Calculated properties

Within PBEsol, ZrTa2W3 (space group P4/mmm) is found to have a softest optical mode frequency at q = 0 (negative if unstable) of 64.27 cm-1, a phonon contribution to the basal-plane electrical resistivity at room temperature of 10.38 uOhm cm, a c-axis ρe-ph at room temperature of 21.23 uOhm cm, a λe-ph of 0.597 and a mean free path le of conduction electrons at room temperature of 5.865 nm.
MgCd2S3 (space group #164) (+3% biaxial strain parallel to (0001)) was studied in r2SCAN, where its softest optical mode frequency at q = 0 (negative if unstable) equals 74.05 cm-1, its ⟨ε∞⟩ equals 6.713 and its orientationally averaged refractive index in the long-wavelength limit equals 2.591.
In3AlPSb3 (space group #38) was studied in r2SCAN, where its softest optical mode frequency at q = 0 (negative if unstable) equals 37.40 cm-1.
FeSi-type RuSi (space group P213) (-1.5% uniaxial strain along [001]) was studied in rVV10, where its softest optical mode frequency at q = 0 (negative if unstable) equals 155.5 cm-1.
InAl3Sb4 (space group #215) (under an applied pressure of 3 GPa) was studied in r2SCAN, where its softest optical mode frequency at q = 0 (negative if unstable) equals 47.48 cm-1, its lattice thermal conductivity at room temperature, averaged over x, y and z equals 20.14 W/(m K) and its average lattice thermal conductivity of the isotopically pure crystal at room temperature equals 20.33 W/(m K).
CaSiAs2 (space group #122) was studied in HSE06, where its softest optical mode frequency at q = 0 (negative if unstable) equals 50.70 cm-1.
AgTi4 (space group I4/mmm) (on the lattice of AgAl4) was studied in PBEsol, where its softest optical mode frequency at q = 0 (negative if unstable) equals 102.5 cm-1.
Within HSE06+D3(BJ), Cu2VS4 (space group P-42m) (+0.8% biaxial strain in the (001) plane) is found to have a softest optical mode frequency at q = 0 (negative if unstable) of 72.57 cm-1.
Ag5Al (space group #123) (uniaxially strained by +0.75% along [100]) was studied in PBEsol, where its softest optical mode frequency at q = 0 (negative if unstable) equals 58.71 cm-1.
Within r2SCAN, KLu2FeSe6 (space group R-3) is found to have a softest optical mode frequency at q = 0 (negative if unstable) of -49.80 cm-1.
Al2SnO5 (space group #58) was studied in SevenNet-0+D3(BJ) (machine-learned potential), where its softest optical mode frequency at q = 0 (negative if unstable) equals -118.9 cm-1.
La2NbAsO8 (space group #119) (+2% equibiaxial strain in (100), other strain components zero) was studied in PBEsol, where its softest optical mode frequency at q = 0 (negative if unstable) equals 96.25 cm-1, its ⟨ε∞⟩ equals 3.833 and its orientationally averaged refractive index in the long-wavelength limit equals 1.958.
Cs2H2FI3 (space group #42) was studied in r2SCAN, where its softest optical mode frequency at q = 0 (negative if unstable) equals -41.48 cm-1.
Within HSE06, ZrGaAl2 (space group #139) is found to have a softest optical mode frequency at q = 0 (negative if unstable) of 78.65 cm-1.
Within r2SCAN, LaScO3 (space group #148) is found to have a softest optical mode frequency at q = 0 (negative if unstable) of 127.5 cm-1, a ⟨ε∞⟩ of 4.384, an orientationally averaged refractive index in the long-wavelength limit of 2.094 and a ne − no of -0.049. In the lab, LaScO3 (Pnma) shows a refractive index of 2.15 (film, ellipsometry at 400 nm).
CdI2-type HfS2 (under an applied pressure of 4 GPa) was studied in optB88-vdW, where its softest optical mode frequency at q = 0 (negative if unstable) equals 161.3 cm-1.
BaZnIn3 (space group #107) was studied in PBEsol, where its softest optical mode frequency at q = 0 (negative if unstable) equals 51.25 cm-1.
Within PBEsol, CuZnAs (space group P63mc) (+2.4% biaxial strain in the (11-20) plane) is found to have a softest optical mode frequency at q = 0 (negative if unstable) of 31.51 cm-1.
Rb2SnF2Cl4 (space group #12) was studied in HSE06, where its softest optical mode frequency at q = 0 (negative if unstable) equals -39.18 cm-1.
Cs5AuO2Te (space group P4/mmm) was studied in r2SCAN, where its softest optical mode frequency at q = 0 (negative if unstable) equals 33.44 cm-1, its lattice thermal conductivity at room temperature, averaged over x, y and z equals 0.566 W/(m K), its phonon thermal conductivity κph in the plane normal to c at room temperature equals 0.549 W/(m K), its κph ∥ c at room temperature equals 0.599 W/(m K) and its average lattice thermal conductivity of the isotopically pure crystal at room temperature equals 0.566 W/(m K).
ZrTiCo2Cu2In2 (space group #115) was studied in MACE-MPA-0 (machine-learned potential), where its softest optical mode frequency at q = 0 (negative if unstable) equals 44.74 cm-1.
Ti4TaCo3 (space group #123) was studied in EAM (force field), where its softest optical mode frequency at q = 0 (negative if unstable) equals 78.43 cm-1.
Within rVV10, Hf3S5Se (space group #8) is found to have a softest optical mode frequency at q = 0 (negative if unstable) of 50.04 cm-1.
ferroelectric LiNbO3 (space group #161) (uniaxially strained by -1.2% along [0001]) was studied in PBEsol, where its softest optical mode frequency at q = 0 (negative if unstable) equals 146.9 cm-1, its lattice thermal conductivity at room temperature, averaged over x, y and z equals 4.151 W/(m K), its phonon thermal conductivity κph in the plane normal to c at room temperature equals 3.690 W/(m K), its κph ∥ c at room temperature equals 5.073 W/(m K) and its average lattice thermal conductivity of the isotopically pure crystal at room temperature equals 4.157 W/(m K). As measured, unstrained LiNbO3 (R3c) has a thermal conductivity of 4.6 W/(m K), a thermal conductivity of 4.5 W/(m K) (single crystal, in the basal plane, 300 K) and a thermal conductivity of 4.4 W/(m K) (single crystal, along c, 300 K).
Ti2TaNbC4 (space group #99) was studied in PBEsol, where its softest optical mode frequency at q = 0 (negative if unstable) equals 144.2 cm-1, its phonon contribution to the basal-plane electrical resistivity at room temperature equals 15.08 uOhm cm, its c-axis ρe-ph at room temperature equals 29.75 uOhm cm, its λe-ph equals 0.432 and its mean free path le of conduction electrons at room temperature equals 7.002 nm.
Within MACE-MPA-0 (machine-learned potential), LaCu2Si3 (space group #191) is found to have a softest optical mode frequency at q = 0 (negative if unstable) of 98.43 cm-1.
Within HSE06, NaAgTiF6 (space group #149) is found to have a softest optical mode frequency at q = 0 (negative if unstable) of -27.96 cm-1.
Within PBEsol, Sr3VPO8 (space group R3m) (at 5 GPa) is found to have a softest optical mode frequency at q = 0 (negative if unstable) of -54.48 cm-1.
Within HSE06, Ag2Ga2SSe3 (space group #5) (-0.8% biaxial strain parallel to (001)) is found to have a softest optical mode frequency at q = 0 (negative if unstable) of 30.20 cm-1.
Within HSE06, CaLaAuCu (space group P3m1) is found to have a softest optical mode frequency at q = 0 (negative if unstable) of 54.58 cm-1.
Within r2SCAN+D3(BJ), LaY2LuO6 (space group #156) is found to have a softest optical mode frequency at q = 0 (negative if unstable) of 69.92 cm-1, a ⟨ε∞⟩ of 4.265, an orientationally averaged refractive index in the long-wavelength limit of 2.065 and a ne − no of -0.039.
Within PET-OMat-S (machine-learned potential), MoP2 (space group #36) (uniaxially strained by -1% along [100]) is found to have a softest optical mode frequency at q = 0 (negative if unstable) of 180.3 cm-1.